- MoP (space group Pnma): PET-OMAD-S (machine-learned potential) cell volume per atom 14.2 Å³ per atom; vs measured: MoP (P-6m2): volume 14.35 Å³/atom (diffraction)
- LiMnPO4 (space group Pnma): r²SCAN+U (remark: without LO-TO splitting) maximum zone-center phonon frequency (no LO-TO splitting) 1130 cm-1